Simulation summary

Li3AuS2 (#72) by a calculation of effective masses (r2SCAN on HSE06's structure, without spin-orbit coupling) => mh* along the lightest direction 0.22 m_e, hole effective mass in the heaviest direction 1.32 m_e, splitting between the top two valence bands at the VBM 0.40 eV, minimum interband spacing to the next-higher band over near-edge electron states 0.60 eV, smallest separation ΔE_min to the next band for near-edge hole states 0.32 eV
Li3BiF6 (#225) by HSE => net magnetization 0.00 μ_B/atom
KVMoF6 (#47), element: Mo by r2SCAN+U+V (U and V by linear response) => highest r2SCAN+U+V on-site magnetic moment 2.30 μ_B
CdSe (Fm-3m), (110) surface, 9.9 Å film by GGA-PBE (remark: doubtful: it includes the strain energy of another functional's geometry) => surface energy σ 0.45 J m⁻²
Y2Cu2In (#127) by r²SCAN => heat of formation -0.44 eV atom⁻¹
Zr2Te4O11Cl2 (#2) by r2SCAN+rVV10 => crystal density 4.89 g/cm³, decomposition energy (negative if stable) -20 meV per atom, cohesion energy 4.91 eV atom⁻¹
TiGe (#194) by GGA-PBEsol => lowest Γ-point phonon frequency excluding acoustic modes (imaginary reported as negative) 103.1 cm⁻¹
Li2ZnGeS4 (#31) by r²SCAN => crystal density 2.92 g/cm³, decomposition energy (negative if stable) 9 meV per atom, cohesion energy 3.57 eV atom⁻¹; vs measured: Li2ZnGeS4 (α, orthorhombic): density = 2.922 g/cm³ (calculated from X-ray cell)
RbFe(OH)F3 (Pnma) by r²SCAN => maximum on-site magnetic moment 3.91 μ_B, saturation magnetization 0.00 T, magnetic energy difference ΔE = E_other − EFM (lowest-energy other order) -149.8 meV per magnetic atom
MnCoB (#189), double counting: fixed, kelvin: 600 by PBEsol+DMFT at 600 K with a fixed double counting => percentage of magnetic-ion-derived states at the poorer edge of the DMFT gap Eg, reported as 0 if Eg is zero or set by a wide band 0.0 %
cubic cadmium sulfide (#216), at 2 gigapascals by GGA-PBE => electron effective mass m* 0.12 m_e; vs measured: CdS (phase not stated) at ambient pressure: electron mass = 0.204 m_e (300 K, zincblende and wurtzite not distinguished)
KScTe2 (#166) by r2SCAN+rVV10 => crystal density 4.41 g/cm³, cohesion energy 4.02 eV atom⁻¹
MnRhIr2Si2 (#6) by r²SCAN => magnetic energy difference ΔE = E_other − EFM (lowest-energy other order) -25 meV per magnetic atom
K2NaAuH5 (#140) by r²SCAN => calculated band-gap energy 0.00 eV
MnReO4 (#2) by r2SCAN+U => volume per atom 11.4 Å³/atom
Ir3Cu (#187) by GGA-PBEsol => heat of formation 0.11 eV atom⁻¹
TiAl (titanium aluminide) (#187) by GGA-PBEsol => heat of formation -0.26 eV atom⁻¹; vs measured: TiAl (P4/mmm): formation enthalpy = -73 kJ/mol
Tl2SiSe3 (#2) by r2SCAN+rVV10 => frequency of the softest optical mode at the Brillouin-zone center 27 cm⁻¹, maximum phonon frequency ω_max at Γ (with NAC) 468 cm⁻¹
Pd6PtZn2Tl (#65) by r²SCAN => K0 161 GPa
T′-lanthanum cuprate by r2SCAN+rVV10 => crystal density 6.77 g/cm³, decomposition energy (negative if stable) -10 meV per atom, cohesion energy 6.35 eV atom⁻¹; vs measured: La2CuO4 (Cmce): density = 7.03 g/cm³ (single crystal, annealed in N2)
(11-20) ScMgGa surface (#189) by GGA-PBE => surface energy σ 1.17 J m⁻²
HfTaSi (Fmmm) by revPBE => electronic DOS in a window of about ±0.4 eV centered on the Fermi energy 0.530 states/eV per atom
HfCo2Si2 (I4/mmm) by r²SCAN => volume per atom 13.1 Å³/atom
Mg3ZnO4 (Cmmm) by r²SCAN => net magnetization 0.00 μ_B/atom
LiGd2Cu (#225) by GGA-PBE => crystal density 6.90 g/cm³, decomposition energy (negative if stable) 81 meV per atom, cohesion energy 3.16 eV atom⁻¹, D(EF) 0.82 per eV per atom
Cs3Bi (Fm-3m) by HSE => calculated band-gap energy 0.95 eV; vs measured: band gap = 0.55 eV (β)
Na4FeO5 (I4) by r2SCAN+U => net magnetization 0.00 μ_B/atom
K2PtSe2 (#71) by the Wannier-Mott model (on r2SCAN's masses and permittivity) => Wannier exciton Bohr radius aX 4.2 angstrom, exciton binding energy Eb (Wannier–Mott model) 0.324 eV
TiFe2Ir (F-43m) by r²SCAN => crystal density 10.91 g/cm³, decomposition energy (negative if stable) 51 meV per atom, cohesion energy 5.71 eV atom⁻¹, D(EF) 0.34 per eV per atom
BPS4 (boron thiophosphate) (#82) by GGA-PBEsol => lowest Γ-point phonon frequency excluding acoustic modes (imaginary reported as negative) 132.6 cm⁻¹, average ε∞ 6.615, n∞ (orientational average) 2.572, birefringence (ne − no) -0.018
TaVSe2S2, 2D sheet, same cell size and shape as TaSnSe2S2 by PW91 => net magnetization 0.32 μ_B/atom
GaAs–AlAs alloy (25% AlAs) doped with Cd to 10^18.65 cm⁻³ and grown at 400 °C at anion share 0.39 by VASP (PBEsol) => log₁₀ of the valence-band hole concentration in cm⁻³ 18.44, thermodynamic supersaturation 0.231 eV